DFT results

LiTlPuCl₆ (P3̄1c)
functional: r2SCAN+U
chlorine electric field gradient (V_zz): 5.84 ×10²¹ V/m²
asymmetry parameter of the electric field gradient at Cl: 0.62
Cl quadrupolar coupling magnitude: 11.5 MHz
max. NQR freq. (Cl): 6.12 MHz

EuF3 (Pnma)
functional: vdW-DF-cx
average volume per atom: 12.7 Å^3/atom
observed: volume 12.74 Å³/atom (diffraction)

WO₂Cl₂ (Pmc2₁), Cl(O) defect, site 2a at 0 0.49 0.48
functional: r2SCAN+rVV10 with HSE06 band edges
remark: further charges may be stable
(1+/0) charge transition level above the VBM: 2.31 eV
(1+/0) charge transition level below the CBM: 0.89 eV

Rb2LiErCl6 (Fm-3m)
functional: r2SCAN+rVV10
rubidium electric field gradient (V_zz): 0.00 ×10²¹ V/m²
lithium electric field gradient (V_zz): 0.00 ×10²¹ V/m²
erbium electric field gradient (V_zz): 0.00 ×10²¹ V/m²
chlorine electric field gradient (V_zz): 3.73 ×10²¹ V/m²
asymmetry parameter of the electric field gradient at Cl: 0.00
Cl quadrupolar coupling magnitude: 7.37 MHz

NbO2 (C2/m)
functional: DFT (r2SCAN)
modulus of rigidity (G): 60 GPa
Young's modulus E: 161 GPa
observed: NbO2 (tetragonal, I41/a): shear modulus 97.19 GPa (296 K, Hill average from single-crystal constants, ultrasonic pulse)

KHgNiCl₆ (C2)
functional: r2SCAN+U+rVV10
modulus of the Ni atomic spin moment with SO coupling: 1.62 Bohr magnetons
spin contribution to the total magnetic moment with SOC: 1.01 μB per formula unit

Au₆Zn₈Ge (R3̄)
functional: DFT (r2SCAN)
bulk modulus K: 108 GPa

HfSnMoO₆ (P4₂nm)
functional: DFT (r2SCAN)
in-plane electron effective mass m*_ab: 7.0 mₑ
effective mass of electrons along the crystallographic c axis: 30 mₑ

PtS2 (R-3m), gap: HSE06, wavelength: 589, thickness: 500
functional: an independent-particle absorption spectrum (r2SCAN, shifted to HSE06's gap)
computed absorption onset offset E_onset − E_g: 0.48 eV
real refractive index (589 nm): 4.33
Δn(589 nm): 0.559

Gd₂SnI₂ (P3̄m1)
functional: r2SCAN+rVV10
energy above hull (E_hull): 0.0 meV/atom
atomisation energy per atom: 4.27 eV per atom
calculated density: 6.34 g cm⁻³
formation enthalpy with spin-orbit coupling: -1.268 eV per atom

Nb(110) (Im3̄m) on top of PdSe₂(001) (Pbca)
functional: r2SCAN+rVV10
remark: this method failed a lab check: work of separation
ideal work of separation (W_sep): 2.87 J/m²

RbCdSb (P63/mmc)
functional: r2SCAN+rVV10
formation energy per atom: -0.49 eV per atom

SrMgZn (P6̄m2), (112̄0) surface plane, 7.2 Å film
functional: DFT (r2SCAN)
E_vac − E_F: 3.03 eV

La3Cu2 (P4/mbm)
functional: DFT (r2SCAN)
La 5d projected DOS at the Fermi level (states/eV per La atom): 1.34
La 4f projected DOS at the Fermi level (states/eV per La atom): 0.13
Cu 3d projected DOS at the Fermi level (states/eV per Cu atom): 0.094

MnAl (Pm3̄m), +2.4% biaxial strain in the (001) plane, other dimensions held
functional: DFT (PBEsol)
net spin moment: 0.95 Bohr magnetons per atom

BaCuPF (P4/nmm)
functional: DFT (r2SCAN)
min. optical phonon freq. at Γ (imag. as negative): 73.04 cm⁻¹